Crystal & Space group & System & experimental value & Method & Result \\
\hline
C3H9ClGe & P21/m, #11 & - & - & optB88-vdW & calculated minimum direct band gap 5.350 eV \\
wurtzite CdSe & - & -1.2% [1-100] uniaxial strain & unstrained CdSe (P63mc): band gap 1.7 eV (300 K) & DD-r2SCANH & calculated minimum direct band gap 1.888 eV \\
CsAuSe & Cmcm & - & - & HSE06@PBE & calculated minimum direct band gap 2.790 eV \\
As1 In3 P2 & I-4m2, #119 & - & - & Hartree-Fock & calculated minimum direct band gap 6.489 eV \\
Ba2 Ca1 Sb2 & P-3m1, #164 & fixed Ba2SrSb2 cell & - & HSE12 & calculated minimum direct band gap 0.995 eV \\
Ag1 Ga1 Se2 & P-4m2, #115 & - & Ag1 Ga1 Se2 (I-42d): band gap 1.83 eV & hybrid DFT (HSE06) & calculated minimum direct band gap 0.907 eV \\
CaSnTeO6 & P312 & (11-20) surface, 10.6 Å film & - & HISS & calculated minimum direct band gap 4.131 eV \\
Rb2AuAgTe2 & C2/m & - & - & hybrid DFT (HSE06) & calculated minimum direct band gap 2.316 eV \\
F3 Ir1 & R-3c, #167 & - & - & r2SCAN+SOC & calculated minimum direct band gap 1.582 eV \\
rocksaline MgMoN2 & - & - & - & hybrid DFT (HSE06) & calculated minimum direct band gap 2.392 eV \\
Br2 Li1 Rb1 & Immm, #71 & under 4.5 GPa & - & DD-RSH-CAM & calculated minimum direct band gap 7.373 eV \\
MgZn4S4Se & R3m & +3% biaxial strain in the (0001) plane, other dimensions held & - & hybrid DFT (HSE06) & calculated minimum direct band gap 2.620 eV \\
Br6 Cd1 Pb2 & P-31m, #162 & -1.5% [11-20] uniaxial strain & - & hybrid DFT (HSE06) & calculated minimum direct band gap 3.638 eV \\
La2 O6 Sn1 Sr1 & R-3, #148 & - & - & r2SCAN+rVV10 & calculated minimum direct band gap 4.926 eV \\
As1 O1 Sc1 Zn1 & R-3m, #166 & fixed YZnAsO cell & - & BLYP & calculated minimum direct band gap 0.837 eV \\
K2 Li1 Sb1 & F-43m, #216 & - & - & evGW0@r2SCAN & calculated minimum direct band gap 2.213 eV \\
rock-salt CaO & - & biaxially strained by -3.6% in the (110) plane & unstrained CaO (NaCl structure, Fm-3m): smallest direct gap 6.88 eV (2 K, at X) & HSE12 & calculated minimum direct band gap 6.042 eV; directionally averaged hole effective mass (harmonic mean) 0.850 m0; energy difference ΔE with respect to the unstrained lattice 30.17 meV/atom; direction-averaged in-plane stress σ_ip (positive for tension) -10.24 GPa \\
Ag3 Sc3 Se4 Te2 & C2/m, #12 & - & - & hybrid DFT (HSE06) & calculated minimum direct band gap 1.802 eV \\
BeCdSi2P4 & I-4 & on the lattice of BeZnSi2P4 & - & hybrid DFT (HSE06) & calculated minimum direct band gap 1.989 eV \\
Cd1 Mg4 Te8 Zn3 & C2, #5 & - & - & HSEsol & calculated minimum direct band gap 2.466 eV \\
C6H2B2Cl2Se4 & P-1 & - & - & DD-r2SCANH & calculated minimum direct band gap 5.089 eV \\
Cl4 Na2 Sn1 & Cmmm, #65 & fixed Na2SnBr4 cell & - & hybrid DFT (HSE06) & calculated minimum direct band gap 4.101 eV; directionally averaged hole effective mass (harmonic mean) 2.567 m0 \\
B4P3Sb & Amm2 & +1.5% uniaxial strain along [001] & - & hybrid DFT (HSE06) & calculated minimum direct band gap 1.293 eV \\
CsCa4P2As & P4/mmm & - & - & MGGAC & calculated minimum direct band gap 1.465 eV \\